crystal & symmetry & case & method & remark & result & experiment \\
\hline
Y2Co & C2/m, monoclinic & - & DFT (r2SCAN) & - & net magnetic moment μ 0.00 μ_B/atom & - \\
Sr2YPd4Sn3 & P-4m2, tetragonal & - & DFT (r2SCAN) & - & Poisson ratio (ν) 0.39; mass density 7.23 g cm⁻³; bulk modulus under hydrostatic loading 76.5 GPa & - \\
MgCr2O4 & Fd-3m, cubic & - & hybrid DFT (HSE06) & - & theoretical lowest direct bandgap 4.74 eV & MgCr2O4 (Fd-3m): band gap = 2.98 eV (nanostructure) \\
Pnma Pd3B(010) on Cm ScAl3N4(010) [wurtzite (11-20)] & - & - & r2SCAN+rVV10 & this method failed a lab check: work of separation & work of interfacial separation 2.13 J m-2 & - \\
SrGa2Te4 & I422 & - & hybrid DFT (HSE06) & - & theoretical lowest direct bandgap 1.31 eV; theoretical band gap with SOC 0.71 eV; theoretical smallest direct gap including spin–orbit coupling (SOC) 1.30 eV & SrGa2Te4 (I4/mcm): band gap = 0.93 eV (powder, 295 K, diffuse reflectance) \\
BiNbO4 & Pnna, orthorhombic & - & DFT (r2SCAN) & - & elastic shear modulus 34.8 GPa; Young's modulus of elasticity 92.2 GPa; Poisson ratio (ν) 0.33; mass density 7.24 g cm⁻³; bulk modulus under hydrostatic loading 88.3 GPa; universal anisotropy 0.91 & BiNbO4 (phase not stated): density = 7.297 g/cm³ (from XRD lattice parameters) \\
ZrP2O6F2 & P-3m1, trigonal & ε_biax = +3% in the (0001) plane & r2SCAN+D3(BJ) & - & frequency of the lowest Γ-point optical mode (negative values denote imaginary frequencies) 65.86 cm-1 & - \\
Lu3TaO7 & Pnma & - & DFT (r2SCAN) & - & mean Bader charge on lutetium atoms 2.23 e; mean Bader charge on tantalum atoms 3.02 e; mean Bader charge on oxygen atoms -1.39 e & - \\
HgZnS2 & Pmn21 & Ni on Zn's site & r2SCAN with HSE06 band edges & further charges may be stable & ZPL energy for electron capture by the +1 charge state 1.31 eV; structural relaxation energy after a defect of charge +1 captures an electron 0.26 eV; mean phonon energy E_ph for capture of an electron by the +1 charge state 27 meV; Huang–Rhys factor S (lower bound, electron capture, q = +1) 9.3; classical electron capture barrier ΔE_b (initial charge +1) 1.09 eV; luminescence band maximum for radiative capture of an electron by the defect with charge +1 1.06 eV & - \\
xenotime ErPO4 & - & oxygen monovacancy & DD-RSH-CAM & further charges may be stable; 4f levels left out & transition level (2+/0) above E_v 4.52 eV; transition level (2+/0) below E_c 5.60 eV; transition level (0/2-) above E_v 8.48 eV; transition level (0/2-) below E_c 1.63 eV & - \\
BaPtP & P213 & - & DFT (r2SCAN) & - & PDOS(E_F) of barium 5d orbitals per eV per atom of Ba 0.27; PDOS(E_F) of platinum 5d orbitals per eV per atom of Pt 0.26; PDOS(E_F) of phosphorus 3p orbitals per eV per atom of P 0.31 & - \\
CaCuPdF6 & P4_2nm, tetragonal & - & r2SCAN+U & - & cell volume per atom 13.6 Å^3/atom & - \\
Cs3KNa2As2 & P3m1, trigonal & - & r2SCAN+rVV10 & - & E_hull 12 meV/atom; cohesive energy (E_coh) 1.94 eV atom⁻¹; mass density 3.51 g cm⁻³ & - \\
GaN & - & [0001]–[1-100] shear strain: +1.5% & DFT (r2SCAN) & - & frequency of the lowest Γ-point optical mode (negative values denote imaginary frequencies) 136.2 cm-1; isotropic average of the lattice thermal conductivity tensor at 300 K 231.9 W/m·K; κ_L perpendicular to c at 300 K 235.8 W/m·K; κ_ph ∥ c at 300 K 224.1 W/m·K; mean phonon thermal conductivity κ_ph at 300 K, excluding phonon-isotope scattering 323.1 W/m·K & GaN (P63mc): thermal conductivity = 2.2 W/(cm K) (n-type), thermal conductivity = 2 W/(cm K) (single crystal, 1e+18 carriers per cm³, in the basal plane, 298 K, n-type, laser flash), thermal conductivity = 2 W/(cm K) (single crystal, 1e+18 carriers per cm³, along c, 298 K, n-type, laser flash) \\
LaAg3S3 & R-3, rhombohedral & - & r2SCAN + SOC & - & Seebeck coefficient along a at zero doping and T = 900 K -674 uV/K; undoped c-axis Seebeck coefficient at 900 K -772 uV/K & - \\
ZnMo8O10 & I41md & - & DFT (r2SCAN) & - & formation enthalpy -1.70 eV atom⁻¹ & - \\